Compound  Symmetry  Case  Theory  Volume [Å³ per atom]  observed
Ho3Ir  No. 62  -  r²SCAN  26  -
InN  No. 216  -  GGA-PBEsol  16  InN (P63mc): volume = 15.39 Å³/atom (diffraction)
K2TcOF4  P4/mmm  -  r²SCAN  17  -
Hf3ZrN4  No. 187  -  optB88-vdW  12  -
LaPd7B2  No. 187  -  GGA-PBEsol  18  -
NiF4  No. 64  spin-paired calculation  r²SCAN  11  -
rhombohedral LaAlO3  -  -  r²SCAN  11  volume = 11.05 Å³/atom (diffraction)
TiO  P-6m2  -  PET-MAD-S 1.6 (machine-learned potential)  10  TiO (Fm-3m): volume = 9.89 Å³/atom (diffraction)
UO2I2  No. 65  -  HSE06+D3  30  -
Hf2CoCu  No. 225  -  GGA-PBE  16  -
NiCoF6  No. 148  -  r²SCAN  11  -
B2 MgSc  No. 221  -  GGA-PBE  23  -
LiCoAs  No. 129  -  r²SCAN  14  -
Hg3I  No. 189  -  r2SCAN+rVV10  33  -
CsCuF4  No. 140  spin-paired calculation  r²SCAN  20  -
Rh3BeZnSi  No. 156  -  r²SCAN  12  -